DFT results

## Sc5AuAl4 (P4/mmm, No. 123)
r2SCAN results
heat of formation: -0.54 eV per atom

## LiFeP2O7 (lithium iron(III) diphosphate) (C2, No. 5)
r2SCAN+U results
E above hull: 0.0 meV per atom
crystal density: 3.38 g/cm^3

## CaNiRh2B (P4/mmm, No. 123)
r2SCAN results
volume: 13.8 Å3/atom

## Sr4Al6MoO16 (I-4m2, No. 119)
r2SCAN results
volume: 15.7 Å3/atom

## LaAu4AgGa2 (R-3m, No. 166)
r2SCAN+D4 results
volume: 19.8 Å3/atom

## TaRh3Al2 (P4/mmm, No. 123)
r2SCAN results
average QTAIM charge of Ta: 1.16 e
average QTAIM charge of Rh: -1.78 e
average QTAIM charge of Al: 2.08 e

## Li3Au3In2 (R3m, No. 160)
r2SCAN results
minimum Au–In interatomic distance: 2.76 Å
minimum Li–Au interatomic distance: 2.76 Å
first-neighbor distance r(Li–Li): 2.84 Å

## LaNi2 (P63/mmc, No. 194)
r2SCAN results
magnetic moment per atom: 0.00 μB per atom

## CrHfF6 (I4/mmm, No. 139)
HSE06 results
maximum magnitude of the atomic-sphere moment μ(Cr): 3.18 Bohr magnetons

## CdBeZn2S4 (P3m1, No. 156), lattice fixed to that of MgBeZn2S4
LC-ωPBE results
lowest Γ-point phonon frequency excluding acoustic modes (imaginary reported as negative): 44.12 1/cm

## ordered ZnS0.8Te0.2 (I-4, No. 82)
r2SCAN+D3(BJ) results
directionally averaged hole effective mass (harmonic mean): 0.383 m_e

## stillwellite-type LaSiBO5 (P31, No. 144), boron on the silicon site (BSi)
HSE06 results
(+/0) donor level above the valence band: 1.27 eV
(+/0) donor level below the conduction band: 5.91 eV
(0/-) acceptor level above the valence band: 1.47 eV
(0/-) acceptor level below the conduction band: 5.70 eV

## Ca2Ni3PdP4 (P-4m2)
r2SCAN results
C11: 182 GPa
C12: 88.5 GPa
C13: 95.0 GPa
C33: 213 GPa
C44: 64.0 GPa
C66: 40.5 GPa

## PbSbO2I (P21/m, No. 11)
r2SCAN results
CBM effective mass: 0.72 m_e

## GaSiSe (R-3m, No. 166)
r2SCAN+rVV10 results
crystal density: 4.22 g/cm^3
decomposition energy (negative if stable): 4 meV per atom
cohesive energy Ec: 3.96 eV per atom

## Co3Ni2Ag (11-20) surface (P-6m2, No. 187), 3.8 Å thick
HSE06 results
computed electronic band gap: 0.00 eV

## SrMg5 (P6/mmm)
HSE06 results
remark: without LO-TO splitting
top zone-centre optical mode: 278 1/cm

## LaYCr2C3 (Cm)
r2SCAN results
max. atomic-sphere spin moment ms: 0.99 Bohr magnetons

## BiTaO4 (bismuth orthotantalate) (Pnna, No. 52), start: r²SCAN
G0W0@r2SCAN results
minimum direct G0W0 band gap (r2SCAN starting point): 4.69 eV
direct QP gap minus fundamental QP gap (G_0W_0 from r2SCAN): 0.05 eV
lab value: BiTaO4 (P-1): band gap = 2.77 eV (powder, UV-visible diffuse reflectance)

## CoMnWO6 (P-31c)
r2SCAN+U results
vibrational contribution to the free energy at 50 K: 74 meV per atom
vibrational contribution to the free energy at 100 K: 72 meV per atom
vibrational contribution to the free energy at 200 K: 65 meV per atom
vibrational contribution to the free energy at 298 K: 51 meV per atom
vibrational contribution to the free energy at 600 K: -27 meV per atom
vibrational contribution to the free energy at 1000 K: -185 meV per atom

## Ca2Rh5B4 (Fmmm, No. 69), neutral missing rhodium atom (VRh), in the rhodium-rich limit, 8e position at fractional coordinates 0.25, 0.25, 0
r2SCAN results
ΔEf without atomic relaxation: 3.05 eV
change in total magnetic moment: 0.0 Bohr magnetons

## Pb2AlNbO6 (Fm-3m, No. 225)
evGW@r2SCAN results
computed electronic band gap: 3.21 eV

## RbLuO2 (R-3m, No. 166)
r2SCAN results
crystal density: 7.47 g/cm^3
decomposition energy (negative if stable): -98 meV per atom
cohesive energy Ec: 5.64 eV per atom
lab value: density = 7.6 g/cm³

## Na8PbSi6O18 (R-3m, No. 166)
r2SCAN results
volume: 12.3 Å3/atom